First-principles data

Formula & Space group & Case & Theory & Volume per atom [Å³/atom] & expt. \\
\hline
orthorhombic CaPtSn2O6 & Cmmm, no. 65 & - & DFT-HSE06 & 12.6 & - \\
K3ZnPH2 & Cm & - & r2SCANh & 24.0 & - \\
ilmenite-type MgGeO3 & R-3 & - & DFT (LDA) & 9.5 & volume 9.67 Å³/atom (diffraction) \\
monoclinic NaP & P2_1/c, no. 14 & - & DFT-r2SCAN & 20.7 & NaP (P212121): volume 21.60 Å³/atom (diffraction) \\
B3 AlP & - & biaxial ε_∥ = -4.5%, (001) plane & DFT-PBEsol & 19.5 & - \\
antifluorite Li2Te & Fm-3m, no. 225 & at a pressure of 4.5 GPa & DFT-PBEsol & 19.7 & Li2Te (Fm-3m) at ambient pressure: volume 22.93 Å³/atom (diffraction) \\
orthorhombic ScZrGe & Pnma, no. 62 & - & DFT-r2SCAN & 20.1 & - \\
rhombohedral Hg2InTaO6 & R-3, no. 148 & - & r2SCAN+rVV10 & 12.7 & - \\
GaSb-I & - & - & DFT-PBEsol & 29.4 & - \\
TaNbS2Cl2 & P3m1 & - & vdW-DF-cx & 19.0 & - \\
bcc Mo & - & uniaxial strain ε = +1% along [111] & spline MEAM (force field) & 15.9 & unstrained Mo (Im-3m): volume 15.59 Å³/atom (diffraction) \\
BaBi3 & Pm-3m & - & DFT (LDA) & 31.6 & - \\
hexagonal LiHg3 & P6_3/mmc, no. 194 & - & DFT-r2SCAN & 21.5 & - \\
cubic PbNi3Mn4O12 & Im-3, no. 204 & - & DFT-r2SCAN & 9.6 & - \\
trigonal WAlC2 & P3m1, no. 156 & - & DFT-r2SCAN & 12.6 & - \\
tetragonal LiLaO2 & P4/nmm, no. 129 & - & r2SCAN+rVV10 & 12.9 & - \\